First-principles data

## tetragonal Co$_{4}$Ni$_{3}$ (I4/mmm, no. 139)
PBEsol+DMFT results
electronic specific-heat coefficient γ: 261.24 mJ/(mol K²)

## monoclinic Hf$_{2}$VSe$_{2}$S$_{4}$ (C2/m, no. 12)
PBEsol+DMFT results
electronic specific-heat coefficient γ: 43.434 mJ/(mol K²)

## TiMo₅IrAg (No. 25)
PBEsol+DMFT results
electronic specific-heat coefficient γ: 26.024 mJ/(mol K²)

## tetragonal AlNi$_{5}$As (P4/mmm, no. 123)
PBEsol+DMFT results
electronic specific-heat coefficient γ: 3.290 mJ/(mol K²)

## epsilon-Fe2N-type V$_{2}$C
PBEsol+DMFT results
electronic specific-heat coefficient γ: 3.771 mJ/(mol K²)
experimental value: VC0.5 (alloy, orthorhombic, Pbcn): Sommerfeld coefficient = 2.27 mJ/(mol K²)

## cubic Ga$_{3}$Ti (Pm-3m, no. 221)
PBEsol+DMFT results
electronic specific-heat coefficient γ: 5.484 mJ/(mol K²)
experimental value: Ga3Ti (tetragonal, I4/mmm): Sommerfeld coefficient = 3.6 mJ/(mol K²)

## MoCu3 (Pmmm)
PBEsol+DMFT results
electronic specific-heat coefficient γ: 7.696 mJ/(mol K²)

## tetragonal ordered ScRh$_{2}$Zn$_{0.5}$Cd$_{0.5}$ (P4/mmm, no. 123)
PBEsol+DMFT results
electronic specific-heat coefficient γ: 4.964 mJ/(mol K²)

## orthorhombic WNbC$_{2}$ (Pmc2$_{1}$, no. 26), 4 + 4 superlattice
PBEsol+DMFT results
electronic specific-heat coefficient γ: 6.016 mJ/(mol K²)

## MoTaSi, slab cut parallel to the (010) plane, about 12 Å thick ({100} on the underlying tetragonal axes), with Ti for the outermost Ta
PBEsol+DMFT results
electronic specific-heat coefficient γ: 8.109 mJ/(mol K²)

## trigonal ordered TiS$_{0.5}$Se$_{0.5}$Te (P3m1, no. 156)
PBEsol+DMFT results
electronic specific-heat coefficient γ: 3.234 mJ/(mol K²)

## trigonal GaTiMoC (P-3m1, no. 164)
PBEsol+DMFT results
electronic specific-heat coefficient γ: 3.032 mJ/(mol K²)

## orthorhombic ordered CuTa$_{0.5}$Nb$_{1.5}$Sb$_{3}$ (Fmm2, no. 42)
PBEsol+DMFT results
electronic specific-heat coefficient γ: 9.114 mJ/(mol K²)

## tetragonal ZnAuNi$_{2}$ (P4/mmm, no. 123)
PBEsol+DMFT results
electronic specific-heat coefficient γ: 23.380 mJ/(mol K²)

## tetragonal AlReMn (I4mm, no. 107)
PBEsol+DMFT results
electronic specific-heat coefficient γ: 6.045 mJ/(mol K²)

## monoclinic NiPtFe$_{4}$ (P2/m, no. 10)
PBEsol+DMFT results
electronic specific-heat coefficient γ: 99.00 mJ/(mol K²)

## cubic InNiRhMg (F-43m, no. 216)
PBEsol+DMFT results
electronic specific-heat coefficient γ: 7.948 mJ/(mol K²)

## tetragonal CoTi$_{2}$ (I4/mmm, no. 139), at 4 GPa
PBEsol+DMFT results
electronic specific-heat coefficient γ: 9.381 mJ/(mol K²)
experimental value: CoTi2 (Fd-3m): Sommerfeld coefficient = 5.85 mJ/(mol K²) (by heat capacity, on a single crystal)

## orthorhombic V$_{2}$ScN$_{2}$ (Immm, no. 71)
PBEsol+DMFT results
electronic specific-heat coefficient γ: 7.100 mJ/(mol K²)

## orthorhombic Co$_{2}$Pt$_{3}$ (Cmmm, no. 65)
PBEsol+DMFT results
electronic specific-heat coefficient γ: 77.20 mJ/(mol K²)

## CrB2 (P63/mmc)
PBEsol+DMFT results
electronic specific-heat coefficient γ: 3.345 mJ/(mol K²)
experimental value: CrB2 (P6/mmm): Sommerfeld coefficient = 12.99 mJ/(mol K²) (at a low temperature, from the heat capacity, on a single crystal)

## cubic WNb (Fd-3m, no. 227)
PBEsol+DMFT results
electronic specific-heat coefficient γ: 3.120 mJ/(mol K²)

## cubic MoTiSr$_{2}$O$_{6}$ (Fm-3m, no. 225)
PBEsol+DMFT results
electronic specific-heat coefficient γ: 26.48 mJ/(mol K²)

## cubic Co$_{2}$Ta (Fd-3m, no. 227), at 12 GPa
PBEsol+DMFT results
electronic specific-heat coefficient γ: 15.867 mJ/(mol K²)